At the AM05 level, ordered Sn0.25Si0.25Ge0.5 (R3m) (ε_biax = -1.5% in the (0001) plane) shows a volume per atom of 25 Å3/atom.

At the PET-OMat-S (machine-learned potential) level, Mo3Cd (Pm-3n) shows a volume per atom of 17 Å3/atom.

At the DFT (PBEsol) level, Pt1 S4 Zr1 (I41md) shows a volume per atom of 20 Å3/atom.

At the hybrid DFT (HSE06) level, Ni1 O3 Si1 (R3c) shows a volume per atom of 8 Å3/atom.

At the r2SCAN+D3(BJ) level, HfSSe (C2/m) shows a volume per atom of 24 Å3/atom.

According to PET-MAD-S 1.6 (machine-learned potential), Ag2CuAsTe4 (I-4) has a volume per atom of 30 Å3/atom.

According to DFT (r2SCAN), Zr2TaNi (P4/mmm) has a volume per atom of 18 Å3/atom.

At the PET-OMAD-S (machine-learned potential) level, Cl6 In1 Mg1 Rb1 (P312) shows a volume per atom of 30 Å3/atom.

At the DFT (PBEsol) level, Al1 P1 (P42/mnm) shows a volume per atom of 21 Å3/atom.

At the r2SCAN+rVV10 level, Cu5 K2 Na1 Sc4 Sn5 (P3m1) shows a volume per atom of 26 Å3/atom.

At the DFT (r2SCAN) level, Ba3 Ir7 O18 (R-3m) shows a volume per atom of 15 Å3/atom.

At the DFT (PBEsol) level, C2 Ge1 Si5 Sn2 (Cm) shows a volume per atom of 18 Å3/atom.

At the DFT (r2SCAN) level, Mg4Zr5 (P63mc) shows a volume per atom of 23 Å3/atom.

According to DFT (r2SCAN), La2Pd4Sb3P (P-4m2) has a volume per atom of 22 Å3/atom.

At the DFT (r2SCAN) level, La2 Pt4 Y3 (P21/c) shows a volume per atom of 25 Å3/atom.

At the r2SCAN+rVV10 level, Rb2UNpSe6 (Fm-3m) shows a volume per atom of 32 Å3/atom.

At the DFT (r2SCAN) level, Na3 P4 (R-3c) shows a volume per atom of 23 Å3/atom.

At the DFT (r2SCAN) level, a random alloy of V3Si0.75Sb0.25 (Pm-3n) shows a volume per atom of 13 Å3/atom.

According to DFT (r2SCAN), Ca3Mn2Ir2O12 (P1) has a volume per atom of 11 Å3/atom.

At the DFT (r2SCAN) level, Au1 Cu1 O2 (R-3m) shows a volume per atom of 12 Å3/atom.

At the DFT (r2SCAN) level, Hg5 Na1 (Immm) shows a volume per atom of 25 Å3/atom.

At the PET-MAD-S 1.6 (machine-learned potential) level, ilmenite-type CuVO3 (R-3) shows a volume per atom of 10 Å3/atom.

According to PET-OMat-S (machine-learned potential), Co1 La1 Zn1 (P-6m2) has a volume per atom of 21 Å3/atom.

Experiment gives Ga1 S9 Sb1 Sm4 (Aea2) a volume of 22.52 Å³/atom (293 K, diffraction). According to AM05, Ga1 S9 Sb1 Sm4 (Aea2) has a volume per atom of 22 Å3/atom.